First-principles data

At the r2SCAN level, Ba2Pt (P-3m1) shows a r2SCAN resistivity of a square wire of width 8 nm at 300 K of 53.5 μΩ·cm.

According to r2SCAN, La$_2$MgGeO$_6$ (R$\bar{3}$) has a ΔH$_f$ of -3.12 eV per atom.

At the SCAN level, layered LiRhO$_2$ (R$\bar{3}$m) shows a ΔH$_f$ of -1.55 eV per atom.

At the r2SCAN level, B2 TiOs (Pm$\bar{3}$m) shows a volume of 14.6 A^3/atom. As measured, it has a volume of 14.61 Å³/atom (diffraction).

At the r2SCAN+U level, AgNi(SO$_4$)$_2$ (P$\bar{1}$) shows a volume of 12.1 A^3/atom.

According to PBEsol, NbTa$_2$ (P$\bar{3}$m1) (remark: without LO-TO splitting) has a highest Γ-point phonon frequency of 171 cm-1.

According to PBEsol, CdGeN2 (R-3m) has a single-crystal elastic constant C13 of 98.78 GPa, a single-crystal elastic constant C33 of 359.9 GPa, a single-crystal elastic constant C44 of 46.39 GPa, a VRH Poisson's ratio of 0.309, a polycrystalline longitudinal sound velocity of 6.090 km s⁻¹ and a polycrystalline transverse sound velocity of 3.200 km s⁻¹.

At the PET-OMat-S (machine-learned potential) level, Ru$_4$GeV (P$\bar{6}$) shows a wavenumber of the lowest-lying optical phonon at the Brillouin zone centre (negative if imaginary) of 43.93 cm-1.

At the r2SCAN level, NpB2 (P6/mmm) shows a magnetic moment of 0.96 μB/atom. Experiment gives it a saturation moment per atom of 0.1 μB (AlB2 type, approximate, magnetization).

According to r2SCAN+rVV10, PdSe$_2$Br$_6$ (P$\bar{1}$) has an electric field gradient V$_{zz}$ at the Br site of 79.71 10²¹ V/m², a η$_Q$(Br) of 0.09, a bromine-79 nuclear quadrupole resonance (NQR) frequency of 297.91 MHz and a ⁷⁹Br NQCC of 594.96 MHz.

At the PBE level, ordered CsI$_{0.75}$Br$_{0.25}$ (Im$\bar{3}$m) shows a bulk modulus K of 16 GPa.

According to r2SCAN+D4, PIBr$_2$ (Pnma) has a crystal density of 3.73 g/cm3 and a ΔE vs. competing phases of 7 meV atom⁻¹.

At the r2SCAN level, HfTaTc$_2$ (Fm$\bar{3}$m) shows a magnetic moment of 0.00 μB/atom.

At the LDA level, a 2D sheet of BiSbSe$_3$ (R3m) (1L) shows a cleavage energy E$_{cl}$ of 0.29 J/m².

According to PBEsol, TaWMo2N2 (P21/m) (+3% uniaxial strain along [100], other dimensions held) has an average DOS within approximately ±0.4 eV of the Fermi level of 0.339 states/eV per atom and a σ (uniaxial, tension positive) of 15.22 GPa.

At the r2SCAN level, lithium orthoantimonate (P$\bar{1}$) shows a magnetic moment of 0.00 μB/atom.

According to PBE, B2NP (P3m1) (at 4.5 GPa) has a calculated smallest direct gap of 1.146 eV.

According to r2SCAN, YMgAu$_2$ (Fm$\bar{3}$m) has a crystal density of 10.27 g/cm3, a cohesive energy of the solid of 3.98 eV per atom and a DOS(E$_F$) of 0.47 per eV per atom.

At the MACE-MPA-0 (machine-learned potential) level, FePtPdNi (Pmmm) (+3% biaxial strain parallel to (001)) shows a total energy per atom referenced to zero strain of 15.81 meV atom⁻¹ and an avg. in-plane stress (+ = tension) of 5.899 GPa.

At the HSE06 level, KTlTe$_2$ (I4/mcm) shows a volume of 36.0 A^3/atom.

At the the RPA on formation and cohesion (on PBEsol's orbitals) level, ordered Zr$_{0.5}$Ti$_{0.5}$Si (Pmc2$_1$) (remark: from hcp Zr and hcp Ti) shows a RPA energy of formation ΔE$_f$ of -0.80 eV per atom.

According to PBEsol, CaPd$_3$Si$_2$ (P6/mmm) has a ΔH$_f$ of -0.80 eV per atom.

According to optB86b-vdW, Hg3(BF4)F (I-4) has a magnetic moment of 0.00 μB/atom.

At the DD-r2SCANH with spin-orbit coupling level, K$_4$ZnP$_2$ (R$\bar{3}$m) shows a calculated band gap E$_g$ of 2.38 eV.

According to r2SCAN, Be$_2$B$_2$O$_5$ (P2$_1$) has a ΔH$_f$ of -2.73 eV per atom.

At the r2SCAN+rVV10 level, VSeS$_3$ (P$\bar{1}$) (remark: or more) shows a highest hole effective mass in any crystal direction of 50 m₀.

According to PBE, hcp Mg (P63/mmc) has an average DOS within approximately ±0.2 eV of the Fermi level of 0.388 states/eV per atom.

According to PBE, SrCu2As2 (I4/mmm) has a crystal density of 6.23 g/cm3, a ΔE vs. competing phases of 17 meV atom⁻¹, a cohesive energy of the solid of 3.43 eV per atom and a DOS(E$_F$) of 0.41 per eV per atom.

At the r2SCAN+rVV10 level, YMnB (P4/nmm) (remark: the magnetic order is undecided) shows a magnetic moment of 0.69 μB/atom.

At the r2SCAN level, Zr$_3$Pt$_2$Ga (Fd$\bar{3}$m) shows a crystal density of 10.78 g/cm3, a ΔE vs. competing phases of 170 meV atom⁻¹, a cohesive energy of the solid of 6.09 eV per atom and a DOS(E$_F$) of 0.79 per eV per atom.

At the PET-OMAD-S (machine-learned potential) level, wurtzite ZnO (P63mc) (-0.5% biaxial strain in the (0001) plane) shows a total energy per atom referenced to zero strain of 0.391 meV atom⁻¹ and an avg. in-plane stress (+ = tension) of -1.054 GPa.

According to PBE, Sr (Fm-3m) (remark: doubtful: differences from other cells or methods may come from unequal k-meshes, smearings or other settings) has a direction-averaged CLTE at 300 K of 24.72 ppm/°C and a Grüneisen parameter at 300 K of 1.148. In experiments on Sr (Fm-3m), the linear thermal expansion coefficient is 22.5 10⁻⁶/K (298 K, CRC Handbook value) and the Grüneisen parameter is 1.